{"compound": "NbVMo₁₄", "space_group": "Cmmm, No. 65", "method": "DFT-r2SCAN", "quadrupole coupling size (V) [MHz]": 0.833, "highest NQR line (V) [MHz]": 0.177}
{"compound": "Pb₂CdSeTe₂", "space_group": "P3m1, No. 156", "method": "DFT-r2SCAN", "lattice constant a [Å]": 4.426, "lattice constant c [Å]": 10.83}
{"compound": "C₆H₁₃InO₃", "space_group": "P1, No. 1", "method": "r²SCAN+rVV10 shifted to the HSE06 gap", "refractive index at long wavelengths": 1.59, "electronic permittivity": 2.54, "refractive index at 589 nm": 1.61, "birefringence at long wavelengths": 0.046, "birefringence at 589 nm": 0.052, "Abbe number": 47}
{"compound": "K₂SrThTe₄", "space_group": "P2/m, No. 10", "method": "r²SCAN+rVV10 shifted to the HSE06 gap", "refractive index at long wavelengths": 2.40, "electronic permittivity": 5.76, "refractive index at 589 nm": 2.67, "birefringence at long wavelengths": 0.144, "birefringence at 589 nm": 0.242, "onset of direct absorption at 1 per μm [eV]": 2.69}
{"compound": "Y3ScO", "space_group": "Pm-3m", "method": "DFT-r2SCAN", "mean Bader basin volume (Y) [Å³]": 25.0, "mean Bader basin volume (Sc) [Å³]": 28.5, "mean Bader basin volume (O) [Å³]": 13.8}
{"compound": "Zr₅Ge₂Si₂", "space_group": "Cmce, No. 64", "method": "DFT-r2SCAN", "interband ε2 (0.5 eV)": 55, "interband ε2 (0.75 eV)": 31, "interband ε2 (1 eV)": 29, "interband ε2 (1.25 eV)": 26, "interband ε2 (1.5 eV)": 22, "interband ε2 (2 eV)": 17}
{"compound": "HgCd2SeS2", "space_group": "Cmc21", "system": "Se on S's site, in the growth that favours it most", "method": "r²SCAN+rVV10 with HSE06 band edges", "formation energy with Fermi level at valence band top (charge +2) [eV]": 0.63, "formation energy with Fermi level at valence band top (charge 0) [eV]": 0.03}
{"compound": "Li₂UCl₆", "space_group": "P-31c, No. 163", "method": "r²SCAN+rVV10", "hole mass (in the ab plane) [m_e]": 15}
{"compound": "Mn₅CoIn₆", "space_group": "Immm, No. 71", "method": "DFT-PBEsol", "density of states within about 0.4 eV of the Fermi level [states/eV per atom]": 0.952, "spin polarisation near the Fermi level [%]": -35.38, "largest spin moment on one atom [μB]": 2.917}
{"compound": "trigonal Mn₃B₇O₁₃F boracite", "method": "DFT-HSE06", "theoretical band gap [eV]": 5.25}
{"compound": "Y2ZnAl", "space_group": "Fm-3m", "system": "neutral Y vacancy, 32-atom cell, from the pure elements", "method": "r²SCAN+SOC", "defect formation energy [eV]": 2.50}
{"compound": "Y3RhIr2Zn2In", "space_group": "Amm2", "method": "DFT-r2SCAN", "energy of formation [eV/atom]": -0.76}
{"compound": "YAsTe", "space_group": "Pnma, No. 62", "method": "r²SCAN+rVV10", "elastic constant (C11) [GPa]": 96.6, "elastic constant (C12) [GPa]": 40.8, "elastic constant (C13) [GPa]": 39.1, "elastic constant (C22) [GPa]": 128, "elastic constant (C23) [GPa]": 46.6, "elastic constant (C33) [GPa]": 108}
{"compound": "Na4MnN3", "space_group": "C2/c", "method": "r²SCAN+SOC", "valence spin splitting [meV]": 0.00, "valence spin splitting coefficient α [eV Å]": 0.00, "conduction spin splitting [meV]": 0.00, "conduction spin splitting coefficient α [eV Å]": 0.00}
{"compound": "scandium sesquitelluride", "space_group": "Fddd, No. 70", "method": "DFT-HSE06", "energy of formation [eV/atom]": -1.46}
{"compound": "BiMgAtO6", "space_group": "P312", "method": "DFT-r2SCAN", "quadrupole coupling size (Mg) [MHz]": 3.01, "highest NQR line (Mg) [MHz]": 0.902, "field gradient Vzz (At) [×10²¹ V/m²]": 4.07, "field gradient's asymmetry (At)": 0.00, "field gradient Vzz (O) [×10²¹ V/m²]": 14.6, "field gradient's asymmetry (O)": 0.40}
{"compound": "Sc₆SnSi₂Se₃", "space_group": "C2/m, No. 12", "method": "DFT-r2SCAN", "colour CIELAB (L*)": 70, "colour CIELAB (a*)": 0.00, "colour CIELAB (b*)": 4, "colour CIELAB (C*)": 4}
{"compound": "Rb₄PbO₄", "space_group": "P-1, No. 2", "method": "DFT-r2SCAN", "field gradient Vzz (Pb) [×10²¹ V/m²]": -7.36, "field gradient's asymmetry (Pb)": 0.67}
{"compound": "Sr₂Pd₂Sb", "space_group": "C2/c, No. 15", "system": "(201) surface", "method": "DFT-r2SCAN", "work function [eV]": 2.88}
{"compound": "LaY₃Sc₄O₁₂", "space_group": "Pm, No. 6", "system": "at 600 K", "method": "DFT-r2SCAN", "frequency below which heat is carried (50%) [cm-1]": 63, "frequency below which heat is carried (90%) [cm-1]": 328}
{"compound": "amorphous Ga2O3", "system": "P on Ga's site", "method": "DFT-HSE06", "remark": "this method failed its lab check; a learned potential made the glass", "standard deviation over sites of the transition level above valence band (+2/0) [eV]": 0.36}
{"compound": "K₄Re₂OCl₁₀", "space_group": "I4/mmm, No. 139", "method": "r²SCAN+rVV10", "remark": "without LO-TO splitting", "top optical phonon [cm-1]": 872}
{"compound": "YMgZnAl", "space_group": "F-43m", "method": "DFT-r2SCAN", "wavelength (dip in reflectance) [nm]": 670, "reflectance (dip in reflectance) [%]": 42}
{"compound": "PtAu2F8", "space_group": "P-1", "method": "r²SCAN+rVV10", "rms displacement along one axis at 0 K (Pt) [Å]": 0.032, "rms displacement along one axis at 0 K (Au) [Å]": 0.033, "rms displacement along one axis at 0 K (F) [Å]": 0.065}
{"compound": "Mg₂IrSn", "space_group": "P6₃/mmc, No. 194", "method": "DFT-r2SCAN", "plasma frequency [eV]": 4.83, "rms Fermi velocity [×10⁵ m/s]": 6.59, "resistivity times mean free path [×10⁻¹⁶ Ω m²]": 15.9, "lowest plasma frequency [eV]": 2.39, "highest plasma frequency [eV]": 5.67, "resistivity times mean free path along best axis [×10⁻¹⁶ Ω m²]": 12.4}
{"compound": "indium sesquiselenide", "space_group": "I4₁md, No. 109", "method": "r²SCAN+rVV10", "bulk modulus [GPa]": 19, "measured": "In2Se3 (beta' (monoclinic, layered), C2/m): bulk modulus 41.7 GPa (powder, synchrotron XRD in diamond anvil cell)"}
{"compound": "Mn₂Ta₂O₇", "space_group": "C2/m, No. 12", "method": "r²SCAN+SOC", "magnetic anisotropy constant [MJ/m³]": 0.27, "magnetic anisotropy energy [meV per magnetic atom]": 0.13}
{"compound": "La2AcHg", "space_group": "P4/mmm", "method": "DFT-r2SCAN", "states at Fermi level with spin-orbit coupling [per eV per atom]": 1.25}
{"compound": "YNb₆Sn₆", "space_group": "P6/mmm, No. 191", "method": "DFT-r2SCAN", "energy of formation [eV/atom]": -0.36}
{"compound": "Ag₂GaBO₄", "space_group": "I-4, No. 82", "method": "r²SCAN with HSE06 band edges", "remark": "only lower bounds", "p type limit above valence band [eV]": 0.08, "n type limit below conduction band [eV]": 0.53}
{"compound": "Ti₆₃W₂₃B₁₄ metallic glass", "method": "DFT-r2SCAN", "remark": "a learned potential made the glass; some cells are partly ordered; this method failed its lab check", "total thermal conductivity (600 K) [W/(m K)]": 9.09}
{"compound": "a-Si₆₀C₁₉H₂₁ (mass density 2.053 g cm⁻³)", "method": "DFT-r2SCAN", "remark": "a learned potential made the glass", "static dielectric constant": 11.899}